DFT results

We ran r2SCAN with HSE06 band edges on the Mg(Al) defect in AlTaO4 (aluminum tantalate) (C2/m, No. 12) (in the growth regime where the defect forms most readily) and found that its formation energy in the +1 charge state with the Fermi level at the valence band maximum is 2.11 eV, its formation energy in the 0 charge state with the Fermi level at the valence band maximum is 2.21 eV and its formation energy in the -1 charge state with the Fermi level at the valence band maximum is 3.44 eV.
When Ca3Ga2O6 (P2_1/c, No. 14) is calculated with hybrid DFT (HSE06), the calculated lowest direct bandgap is 5.02 eV, the ρ_calc is 3.84 g/cc and the E_hull (compound itself excluded from the hull) is 82 meV atom⁻¹.
When CaAl2SiO4(OH)4 (I41/a) is calculated with DFT (r2SCAN), the electron effective mass is 0.50 mₑ.
We ran DFT (r2SCAN) on SrYIn6 (P4/mmm, No. 123) and found that its mean net atomic charge of Sr from Bader analysis is 1.23 e, its mean net atomic charge of Y from Bader analysis is 1.47 e and its mean net atomic charge of In from Bader analysis is -0.45 e.
We ran r2SCAN+rVV10 on Ba2Mg17 (R-3m, No. 166) and found that its shear modulus is 23 GPa and its Young modulus is 55 GPa.
We ran DFT (r2SCAN) on ordered Hf0.5Ti0.5Ru (P4/mmm, No. 123) and found that its DOS(EF) (with SOC) is 0.19 per eV per atom and its atomization energy per atom with SOC is 6.54 eV atom⁻¹.
We ran r2SCAN+rVV10 on V3Te2 (I4/mmm) and found that its rms thermal displacement of V atoms parallel to c at 298 K is 0.090 Å, its root-mean-square displacement of vanadium perpendicular to the c axis at 298 K is 0.090 Å, its rms thermal displacement of Te atoms parallel to c at 298 K is 0.095 Å and its root-mean-square displacement of tellurium perpendicular to the c axis at 298 K is 0.090 Å.
When Na2ThF6 (P321) is calculated with DFT (r2SCAN) (remark: signs depend on the cell's orientation), the piezoelectric charge coefficient d11 is 5.0 pC/N and the piezoelectric charge coefficient d14 is 4.7 pC/N.
When a (11-20)-oriented surface of SrTe (strontium telluride) (P6_3/mmc, No. 194) (11.5 Å thick) is calculated with DFT (r2SCAN), the CBM depth below vacuum is 2.54 eV. In experiments on SrTe (Fm-3m), the surface electron affinity is 2.4 eV (temperature dependence of conductivity and thermionic emission).
When K2PmScSe4 (P2/m, No. 10) is calculated with hybrid DFT (HSE06) (remark: 4f levels left out), the calculated band gap is 2.37 eV.
We ran DFT (r2SCAN) on Ce2EuSi2S8 (Cc) and found that its μ_0M_s is 0.33 T.
We ran r2SCAN+U on NiV3O8 (C2, No. 5) and found that its density-of-states mass of conduction electrons is 14 mₑ, its 300 K effective density of conduction-band states NC is 1.4e+21 per cm³, its energy distance to the next-lowest conduction band with the same spin orientation is 0.16 eV, its effective mass of a hole (m*h) is 10 mₑ, its density-of-states mass md* for holes is 8.2 mₑ and its effective density of states for holes at room temperature is 5.9e+20 per cm³.
We ran DFT (PBEsol) on Nb2TiMo2 (I4/mmm, No. 139) and found that its incompressibility is 196 GPa.
We ran r2SCAN+rVV10 on C6H10NO5P (P-1) and found that its E(VB) − E(VB−1) is 0.03 eV.
When AgMnInS3 (P1, No. 1) is calculated with PET-OMat-S (machine-learned potential), the volume is 24.0 Å3/atom.
We ran r2SCAN+rVV10 on Sn4SbAsSe2 (P2/m, No. 10) and found that its volume-normalised absorption cross-section of a small spherical particle in water over 400–700 nm is 8.8 μm²/μm³ and its volume-normalised absorption cross-section of a small spherical particle in water over 700–1350 nm is 4.1 μm²/μm³.